crystal & space group & system & method & remark & work function [eV] & observed \\
\hline
GdOs2Si2 & I4/mmm & (100) surface, 4.1 Å film & PBEsol+SOC & - & 4.44 & - \\
GaIn$_{3}$Sc$_{2}$N$_{6}$ (100) & C2/m, No. 12 & 9.6 Å film & WC & doubtful & 3.88 & - \\
MnPt5 & Cmmm & (151) surface & r²SCAN & - & 5.22 & - \\
Sn$_{3}$In$_{3}$Y$_{10}$ (10$\bar{1}$1) & P$\bar{6}$2m, No. 189 & terminated by Y over YSn & r²SCAN & - & 3.26 & - \\
Fe$_{4}$NaB$_{4}$ (100) & P4$_{2}$/n, No. 86 & - & r²SCAN & - & 2.98 & - \\
AuSr$_{8}$N$_{4}$ (0001) & R$\bar{3}$m, No. 166 & terminated by Au over 4 Sr & r2SCAN+rVV10 & - & 3.35 & - \\
Nd3CuGe2 & Pnma & (001) surface & r²SCAN & - & 3.38 & - \\
Ga$_{3}$Cu$_{2}$Hf$_{2}$ (001) & I4/mmm, No. 139 & - & r²SCAN & - & 3.90 & - \\
ThCr2Si2-type Ni$_{2}$PrAs$_{2}$ (101) & - & terminated by As over Ni & r²SCAN & - & 4.70 & - \\
Al$_{3}$Fe$_{8}$ (11$\bar{2}$0) & R$\bar{3}$m, No. 166 & - & r²SCAN & - & 4.71 & - \\
Mn6Co6Ga3Ge & R3m & (11-20) surface & r²SCAN & - & 4.65 & - \\
NiLiSi (101) & Pnma, No. 62 & no spin & r²SCAN & - & 3.46 & - \\
MgB$_{2}$C$_{6}$ (001) & P2$_{1}$/c, No. 14 & - & r²SCAN & - & 3.08 & - \\
skutterudite EuFe₄P₁₂ & - & (100) facet, terminated by EuP₄ over 4 P & r²SCAN & - & 4.26 & - \\
NbSe$_{2}$ (0001) & P6$_{3}$/mmc, No. 194 & - & PBEsol & - & 5.62 & NbSe2 (P63/mmc): work function 5.9 eV \\
BaRhN & P42/mmc & (101) surface, ending in half a plane of Rh over Ba & r²SCAN & - & 2.66 & - \\